At the r2SCAN level, TiV2Mo2 [Cmcm] shows an occupation n_3d per Ti atom of 2.9, an occupied Ti 3d band center relative to the Fermi level of -1.59 eV, an occupation n_3d per V atom of 3.9, an occupied V 3d band center relative to the Fermi level of -1.42 eV, an occupation n_4d per Mo atom of 5.4 and an occupied Mo 4d band center relative to the Fermi level of -2.02 eV. According to r2SCAN with spin–orbit coupling, Cu2SiSeS2 [Imm2] (remark: The undoped crystal's own electrons and holes change the coefficient by 10 μV/K or more up to 10¹⁹ per cm³ at 600 K and up to 10²⁰ at 900 K, and the second set's often at heavier doping and lower temperature too. Those values, of which some even have their sign reversed, hang on the gap, and on giving electrons and holes the same relaxation time. r2SCAN usually makes a gap too narrow. HSE06 gives these bands a gap of 1.26 eV) has a 300 K intrinsic carrier concentration of 2.4e+15 per cm³, a 600 K intrinsic carrier concentration of 8.9e+17 per cm³ and a 900 K intrinsic carrier concentration of 8.3e+18 per cm³. At the r2SCAN level, a (01-13)-oriented YCuTe2 surface [P3m1] shows a γ_surf of 0.3 J m⁻². At the SCAN level, SnSi3C2Ge2 [Cm] (at 1.5 GPa) shows a calculated band gap of 0.0 eV. As measured, GaP (F-43m) has a smallest direct gap of 2.9 eV (0 K). At the HSEsol level, zinc-blende GaP [F-43m] shows a calculated E_g^dir of 2.83 eV. As measured, unstrained TiGe2 (Fddd) has a volume of 15.97 Å³/atom (diffraction). At the rVV10+SOC level, TiSi2-type titanium digermanide (-0.5% biaxial strain in the (010) plane) shows an atomic volume of 16 Å3/atom. According to GLLB-SC, GaBPAs [R3m] has a calculated band gap of 1.2 eV. According to rVV10, Mg2Al2S2Se3 [P-3m1] (remark: without LO-TO splitting) has a highest Γ-point phonon frequency of 545 cm^-1. According to PBEsol, Ba2SrZn3In9 [Fmm2] has an atomic volume of 26 Å3/atom. According to r2SCAN, ZrTi2V [P4/mmm] has a formation energy from the elements of 0.0 eV atom⁻¹. At the r2SCAN with spin–orbit coupling level, free carriers (electrons) in magnesium indium oxide [P4_122] shows a maximum PF/τ at 600 K of 5.6 ×10¹⁰ W/(m K² s) and a maximum PF/τ at 900 K of 10 ×10¹⁰ W/(m K² s). According to the study of a defect (r2SCAN, against HSE06's band edges), O vacancy in MgAl2O4 spinel [Fd-3m] has an E_f(defect) at E_F = (E_V + E_C)/2 for the most favorable chemical potentials of 1.06 eV. According to r2SCAN+rVV10, Tl2HgCl2F2 [I4/mmm] has a splitting of the top two valence bands of 0.13 eV. According to r2SCAN+rVV10, a vertical arsenene/MgAl2Se4 heterostructure of monolayers has a binding energy E_b of 11.0 meV Å⁻², a van der Waals gap of 3.89 Å and an interface dipole of 0.0660 eV. According to MVS, a neutral Sn-site vacancy (V(Sn)) (site 2 of 3) in HfSn3S4Se4 [P3m1] (36-atom cell) has a calculated largest eigenvalue gap in the neighborhood of the Fermi level of 1.019 eV and a calculated E_gap (HOMO-LUMO) of 1.019 eV. At the r2SCAN level, La2PdGa3 [P6_3/mmc] shows an ε′(633 nm) of -0.23 and an optical dielectric constant (imaginary part, 633 nm) of 31. At the HSE06 level, Ba5O(PO4)3 [P6_3/m] shows a calculated E_g^dir of 3.17 eV. At the r2SCAN+U level, Na2AgNiO4 [P2/m] shows an effective density of states for holes at T = 300 K of 7.5e+19 per cm³, a splitting between the top valence band and the next same-spin band of 0.40 eV and an energy separation between the spin-up and spin-down valence-band maxima of 0.05 eV. At the r2SCAN level, RuIrZn [I4mm] shows a resistivity–mean free path product along the worst axis of 14.8 ×10⁻¹⁶ Ω m². According to r2SCAN with spin–orbit coupling, Ba2SiN2 [Cmce] (remark: The undoped crystal's own electrons and holes change the coefficient by 10 μV/K or more up to 10²⁰ per cm³ at 300 K, up to 10²⁰ at 600 K and up to 10²¹ at 900 K, and the second set's often at heavier doping and lower temperature too. Those values, of which some even have their sign reversed, hang on the overlap, and on giving electrons and holes the same relaxation time. r2SCAN can close a real gap) has a thermoelectric power of the undoped crystal parallel to the a axis at 300 K of 5 μV/K, a thermoelectric power of the undoped crystal parallel to the a axis at 600 K of -5 μV/K, a thermoelectric power of the undoped crystal parallel to the a axis at 900 K of -12 μV/K, a Seebeck coefficient along b at zero doping and T = 300 K of -48 μV/K, a Seebeck coefficient along b at zero doping and T = 600 K of -23 μV/K and a Seebeck coefficient along b at zero doping and T = 900 K of -7 μV/K. At the r2SCAN level, NiAs-type NiBi [P63/mmc] shows a bulk modulus K of 102 GPa. At the r2SCAN level, Pt2Au3 [R-3m] shows a total DOS at the Fermi energy calculated with SOC of 0.57 per eV per atom. According to r2SCAN, Li2Cu2NpS4 [C2/m] has a Cu–S nearest-neighbor distance of 2.29 Å, a Li–S nearest-neighbor distance of 2.56 Å and a Np–S nearest-neighbor distance of 2.69 Å. According to r2SCAN, Sr5V3O12Br [P6_3/m] has a Fröhlich coupling constant α for electrons of 13.3 and a mean LO phonon frequency ω_LO of 40 meV. According to HSE06, a (30-1)-oriented LaEr3S6 surface [P2_1/m] (2 S termination above S, from the bulk band edges) (remark: 4f levels left out) has an E_vac − E_VBM of 6.6 eV. According to PBEsol, ordered Sc0.5Al0.5N [R-3m] has a crystallographic density D_x of 4.252 g/cm3, a ⟨d_NN⟩ of 2.121 Å, a lattice parameter a of 3.024 Å, a lattice constant c of 29.56 Å and a mean Al-site bond distance (CN = 6) of 2.087 Å. At the r2SCAN level, K2VS2F [P-3m1] shows a mean local plus induced spin moment per V atom of 2 μB. According to r2SCAN, Mg2Cd2ZnO5 [Cm] (remark: doubtful) has a harmonic mean of the directional hole effective masses of 0.824 m_e. At the HSE06 level, TiZn2Ga [P4/mmm] shows a bulk modulus K of 111 GPa. According to PBEsol, rock-salt calcium telluride (-1.2% biaxial strain in the (001) plane) (remark: without LO-TO splitting) has a highest Γ-point phonon frequency of 176 cm^-1. According to LDA, Ba3GaO [Pm-3m] (remark: without LO-TO splitting) has a highest Γ-point phonon frequency of 191 cm^-1. According to r2SCAN, TiPdPtIn [F-43m] has an imaginary part of the dielectric constant due to interband transitions at 0.5 eV of 44, an imaginary part of the dielectric constant due to interband transitions at 0.75 eV of 59, an imaginary part of the dielectric constant due to interband transitions at 1 eV of 26, an imaginary part of the dielectric constant due to interband transitions at 1.25 eV of 21, an imaginary part of the dielectric constant due to interband transitions at 1.5 eV of 20 and an imaginary part of the dielectric constant due to interband transitions at 2 eV of 17.